Simulation summary

Measurements on Sr2SiS4 (P21/m) find a band gap of 4.35 eV (monoclinic P21/m, powder, diffuse reflectance). HSE06 hybrid DFT gives monoclinic Sr2SiS4 (space group P21/m, No. 11) a computed smallest direct gap of 4.162 eV.
r²SCAN0 gives monoclinic ICl (space group P21/c, No. 14) a unit-cell parameter a of 12.752 Å, a b-axis lattice constant of 4.410 Å, a length of lattice vector c of 11.765 Å and a ∠(a, c) of 114.87 degrees.
r2SCAN meta-GGA gives hexagonal Ce3BeCrS7 (space group P63, No. 173) (temperature: 300 K) a 50% thermal conductivity accumulation frequency of 40 cm^-1 and a 90% thermal conductivity accumulation frequency of 150 cm^-1.
EV93 gives the (11-20) facet of trigonal PdCo2NiGe2 (space group P3m1, No. 156) (6.0 Å thick film) (remark: doubtful) a work function of 4.14 eV.
r2SCAN meta-GGA gives the (110) surface of MgPtTeO6 (space group P42nm) a surface formation energy of 1.41 J/m^2.
As measured, BaNb2O6 (orthorhombic) has a density of 5.44 g/cm³ (298 K). r2SCAN meta-GGA gives trigonal BaNb2O6 (space group P-31m, No. 162) a distance to the convex hull of 16 meV per atom, an atomisation energy per atom of 6.65 eV per atom and a theoretical density of 4.95 g/cm³.
In the lab, unstrained PtAl2 (Fm-3m) shows a volume of 17.20 Å³/atom (diffraction). SevenNet-l3i5 (machine-learned potential) predicts that CaF2-type PtAl2 (uniaxial [111] strain of +1.2%) has a cell volume per atom of 17.5 Å³ per atom.
r²SCAN+rVV10 shifted to the HSE06 gap gives monoclinic C3H4KN7O (space group P21, No. 4) a n(589 nm) at 21° from the a axis of 1.51, a refractive index for 589 nm light polarised parallel to the b-axis of 1.78 and a 589 nm refractive index for polarization 25° off the c-axis of 1.92.
r²SCAN with spin–orbit coupling predicts that K2Cu2SeS (space group Amm2) has a valence-band spin splitting of 0.00 meV, a valence-band spin-splitting coefficient α of 0.06 eV Å and a spin splitting of the conduction band of 0.00 meV.
r²SCAN+rVV10 gives trigonal K3IBr2 (space group P-3m1, No. 164) an electron band mass of 0.38 m_e.
r²SCAN+rVV10 gives the (100) facet of pyrite-type MnTe2 (outermost layer Te, subsurface Mn) an azimuthally averaged tensile surface stress of 0.8 N/m.
r²SCAN+U+rVV10 predicts that trigonal KZnCrCl6 (space group P-31c, No. 163) has a distance to the convex hull of 20 meV per atom and a theoretical density of 2.67 g/cm³.
r²SCAN+rVV10 gives a Co (0001) (P63/mmc)/AlB2 (0001) (P6/mmm) junction an ideal work of separation (W_sep) of 4.16 J/m^2, a d_min (film–substrate) of 1.98 Å and a work function difference (Co minus AlB2) of -1.29 eV.
r2SCAN meta-GGA gives the 99Ru Mössbauer spectrum of La4Ni2Ru (space group I-42d) a Ru isomer shift δ (vs. Ru metal) of 0.25 mm/s, a quadrupolar coupling constant at the Ru nucleus of -1.01 mm/s, a Ru-site Vzz of -13.0 ×10²¹ V/m² and a η of the EFG at Ru of 0.00.
r²SCAN with HSE06 band edges gives manganese substituting for tin (Mn(Sn)) in tetragonal ordered CdSn0.5Si0.5P2 (space group I-4, No. 82) (remark: further charges may be stable) a (0/−1) CTL above the VBM of 0.71 eV, a (0/−1) CTL below the CBM of 1.25 eV, a (−1/−2) CTL above the VBM of 1.12 eV and a (−1/−2) CTL below the CBM of 0.83 eV.
r2SCAN meta-GGA predicts that Y3N2S (space group P63/mmc) has a ρλ figure of merit along the worst transport axis of 362 ×10⁻¹⁶ Ω m².
r²SCAN+U predicts that tetragonal FeAlO4 (space group I41md, No. 109) has a theoretical density of 4.50 g/cm³.
DFT (PBEsol) gives In4GaPAs4 (space group Imm2) a frequency of the lowest Γ-point optical mode (negative values denote imaginary frequencies) of 42.21 cm^-1.
SevenNet-0 (machine-learned potential) gives rhombohedral RbGaC2O6 (space group R-3, No. 148) a frequency of the lowest Γ-point optical mode (negative values denote imaginary frequencies) of 66.86 cm^-1.
r²SCAN+rVV10 with HSE06 band edges gives a hydrogen interstitial (H(i)) in orthorhombic Ag2SnSeS2 (space group Cmc21, No. 36) (remark: further charges may be stable) a (+1/−1) CTL above the VBM of 1.00 eV and a (+1/−1) CTL below the CBM of 0.04 eV.
r²SCAN+rVV10 predicts that LiNpI6 (space group P-31m) has a spacing between the uppermost valence band and the next one of like spin of 0.11 eV.
r²SCANh predicts that double perovskite Ba2MgWO6 (space group Fm-3m) has a computed bandgap energy of 4.18 eV.
PBEsol+DMFT gives a (100) film of Cu8Al (about 8 Å thick ({110} on the underlying cubic axes), with Ni for the outermost Cu) a highest long-lived on-site d-electron moment in the paramagnetic (PM) phase of 0.551 μ_B, a largest unscreened (instantaneous) d-shell local moment of 1.002 μ_B and a quasiparticle mass enhancement 1/Z of 1.917.
r2SCAN meta-GGA predicts that Li2Cd5O5 (space group C2/m) has an incompressibility of 91 GPa.